First-principles data

ErAsSe [Pnma, No. 62] by r2SCAN => C_V,m at 50 K 26.7 J/(mol K), C_V,m at 100 K 54.3 J/(mol K), C_V,m at 200 K 68.7 J/(mol K), C_V,m at 298 K 72.0 J/(mol K), C_V,m at 600 K 74.1 J/(mol K), C_V,m at 1000 K 74.7 J/(mol K)
Heusler ScPd2Sn [Fm-3m] by r2SCAN => C_V,m at 50 K 45.6 J/(mol K), C_V,m at 100 K 75.6 J/(mol K), C_V,m at 200 K 92.4 J/(mol K), C_V,m at 298 K 96.4 J/(mol K), C_V,m at 600 K 98.8 J/(mol K), C_V,m at 1000 K 99.6 J/(mol K)
Y2Pd5Ga5 [Pmmm, No. 47] by r2SCAN => energy above the hull (EAH) 27 meV atom⁻¹, E_coh 4.38 eV per atom, electronic density of states at the Fermi level N(E_F) 0.47 per eV per atom, unrenormalized Sommerfeld coefficient γ_0 13.3 mJ/(mol K²), calculated density 8.43 g/cm^3
InCrCl3 [Pm-3m] by r2SCAN+U => energy above the hull (EAH) 30 meV atom⁻¹, electronic density of states at the Fermi level N(E_F) 0.17 per eV per atom, unrenormalized Sommerfeld coefficient γ_0 2.00 mJ/(mol K²), calculated density 3.73 g/cm^3
SnVSe2 [P-6m2, No. 187] by r2SCAN => energy above the hull (EAH) 134 meV atom⁻¹, E_coh 3.88 eV per atom, electronic density of states at the Fermi level N(E_F) 0.35 per eV per atom, unrenormalized Sommerfeld coefficient γ_0 3.28 mJ/(mol K²), calculated density 6.03 g/cm^3, energy of formation including the spin-orbit interaction -0.625 eV per atom
SrAlGeF [P4/nmm] by r2SCAN => C_V,m at 50 K 22.8 J/(mol K), C_V,m at 100 K 55.2 J/(mol K), C_V,m at 200 K 83.2 J/(mol K), C_V,m at 298 K 91.6 J/(mol K), C_V,m at 600 K 97.6 J/(mol K), C_V,m at 1000 K 98.8 J/(mol K)
Au2Bi with 1 of 8 Bi atoms replaced by Al by r2SCAN (remark: it fails the test of stability) => relative formation volume -8.11 %, formation energy relative to the pure elements 0.0464 eV/atom, E(compound) − E(competing phases) 0.090 eV/atom
Ag9In4 with Au on 7 of 36 Ag sites and Sn on 3 of 16 In sites by r2SCAN => relative formation volume -5.59 %, formation energy relative to the pure elements -0.0823 eV/atom, E(compound) − E(competing phases) 0.041 eV/atom
L12 TiNi3 [Pm-3m], element: Ni by r2SCAN, harmonic, at constant volume => isochoric heat capacity at 298 K from r2SCAN harmonic lattice dynamics 91.2 J/(mol K); vs expt.: TiNi3 (P63/mmc): heat capacity = 93.5 J/(mol K) (298 K)
In2BiTe [Cmcm, No. 63] by r2SCAN+rVV10 => energy above the hull (EAH) 76 meV atom⁻¹, E_coh 2.75 eV per atom, electronic density of states at the Fermi level N(E_F) 0.27 per eV per atom, unrenormalized Sommerfeld coefficient γ_0 2.60 mJ/(mol K²), calculated density 7.22 g/cm^3, energy of formation including the spin-orbit interaction -0.159 eV per atom
YSi5 [P2/m, No. 10] by PET-MAD, harmonic, at constant volume, on a structure that the potential relaxed and DFT didn't => harmonic vibrational heat capacity at T = 298 K using a machine-learning force field (MLFF) 126.0 J/(mol K)
V12Ga3Si [Pmmm, No. 47] by r2SCAN => energy above the hull (EAH) 31 meV atom⁻¹, E_coh 4.63 eV per atom, electronic density of states at the Fermi level N(E_F) 1.19 per eV per atom, unrenormalized Sommerfeld coefficient γ_0 44.6 mJ/(mol K²), calculated density 6.55 g/cm^3
Ba2Ni7F18 [P-1, No. 2] by r2SCAN+U => C_V,m at 50 K 97 J/(mol K), C_V,m at 100 K 270 J/(mol K), C_V,m at 200 K 489 J/(mol K), C_V,m at 298 K 575 J/(mol K), C_V,m at 600 K 645 J/(mol K), C_V,m at 1000 K 664 J/(mol K)
RhCo2Ni (110) surface [P4mm, No. 99], 5.4 Å film by PBEsol+DMFT => Sommerfeld coefficient 128.72 mJ/(mol K²)
NbVFe2 [P4/mmm] by PBEsol+DMFT => Sommerfeld coefficient 14.088 mJ/(mol K²)
RhGaGe2 [Cmcm] by r2SCAN => energy above the hull (EAH) 143 meV atom⁻¹, E_coh 4.24 eV per atom, electronic density of states at the Fermi level N(E_F) 0.20 per eV per atom, unrenormalized Sommerfeld coefficient γ_0 1.92 mJ/(mol K²), calculated density 8.01 g/cm^3
ε-Ni3N by PBEsol+DMFT => Sommerfeld coefficient 8.080 mJ/(mol K²)
BaSc2Sn3 [P6/mmm, No. 191] by PET-MAD, harmonic, on a structure that the potential relaxed and DFT didn't => ω_upper/ω_lower of the lowest phonon gap (MLIP, 1 if none) 1.15, vibrational zero-point energy calculated with a machine learning force field 23.3 meV atom⁻¹, vibrational entropy at 298 K by a learned potential 250.2 J/(mol K)
AlCo3Pt2 [P2/m, No. 10] by PBEsol+DMFT => Sommerfeld coefficient 37.230 mJ/(mol K²)
Ag3In [P-6m2] by PET-OMAD-S (machine-learned potential) => lowest zone-center optical phonon frequency (negative if imaginary) 54.53 cm⁻¹, coefficient of linear expansion at 300 K averaged over the three principal axes 22.84 10⁻⁶/K, α_⊥c(300 K) 10.22 10⁻⁶/K, linear thermal expansion coefficient parallel to the c axis at 300 K 48.09 10⁻⁶/K, average Grüneisen parameter at 300 K 2.740, C_p(300 K) 103.16 J/(mol K); vs expt.: Ag3In (alloy, P63/mmc): linear thermal expansion coefficient = 18.63 10⁻⁶/K (343 to 523 K, thermomechanical analysis)
TaO2 [I4_1/a, No. 88] by r2SCAN => C_V,m at 50 K 8.4 J/(mol K), C_V,m at 100 K 23.7 J/(mol K), C_V,m at 200 K 45.3 J/(mol K), C_V,m at 298 K 57.0 J/(mol K), C_V,m at 600 K 69.3 J/(mol K), C_V,m at 1000 K 72.6 J/(mol K)
CoSiO3 [Pbca] by r2SCAN+U => lattice vibrational entropy at 50 K 3.5 J/(mol K), lattice vibrational entropy at 100 K 16.5 J/(mol K), lattice vibrational entropy at 200 K 48.5 J/(mol K), lattice vibrational entropy at 298 K 78.0 J/(mol K), lattice vibrational entropy at 600 K 146.5 J/(mol K), lattice vibrational entropy at 1000 K 205.5 J/(mol K)
Rh3Zn2Sb [P-3m1, No. 164] by PBEsol+DMFT => Sommerfeld coefficient 7.710 mJ/(mol K²)
Mg2Ni [I4/mmm] by r2SCAN => energy above the hull (EAH) 44 meV atom⁻¹, E_coh 2.77 eV per atom, electronic density of states at the Fermi level N(E_F) 0.40 per eV per atom, unrenormalized Sommerfeld coefficient γ_0 2.82 mJ/(mol K²), calculated density 3.60 g/cm^3; vs expt.: Mg2Ni (hexagonal, P6222): density = 3.43 g/cm³ (calculated from unit cell)
TaCo2 [Fd-3m, No. 227], -1.5% uniaxial strain along [111] by PBEsol+DMFT => Sommerfeld coefficient 17.715 mJ/(mol K²)
HfGe [Fm-3m, No. 225] by r2SCAN => coefficient of linear expansion at 300 K averaged over the three principal axes 8.029 10⁻⁶/K, average Grüneisen parameter at 300 K 1.499, C_p(300 K) 48.06 J/(mol K), entropy S at T = 298.15 K 68.48 J/(mol K)
MnVSe4 [P2/m, No. 10] by r2SCAN+rVV10 => energy above the hull (EAH) 8 meV atom⁻¹, E_coh 3.96 eV per atom, electronic density of states at the Fermi level N(E_F) 0.36 per eV per atom, unrenormalized Sommerfeld coefficient γ_0 5.10 mJ/(mol K²), calculated density 5.62 g/cm^3
LaFeCuAl5 [Imm2, No. 44] by PBEsol+DMFT => Sommerfeld coefficient 12.840 mJ/(mol K²)
amorphous Ge28Sb19Te28Se25 by r2SCAN+rVV10 (remark: a learned potential made the glass) => vibrational entropy at 300 K 5.41 k_B per atom, ZPE 21.8 meV atom⁻¹
Y3Fe2In [P4/mmm, No. 123] by PBEsol+DMFT => Sommerfeld coefficient 62.16 mJ/(mol K²)
Li8CdGa2 [R-3m, No. 166] by r2SCAN => energy above the hull (EAH) 11 meV atom⁻¹, E_coh 1.99 eV per atom, electronic density of states at the Fermi level N(E_F) 0.34 per eV per atom, unrenormalized Sommerfeld coefficient γ_0 8.9 mJ/(mol K²), calculated density 2.80 g/cm^3
NbN [Pm-3m, No. 221] by PBEsol+DMFT => Sommerfeld coefficient 4.760 mJ/(mol K²); vs expt.: NbN (phase not stated): Sommerfeld coefficient = 2.6 mJ/(mol K²) (low-temperature specific heat)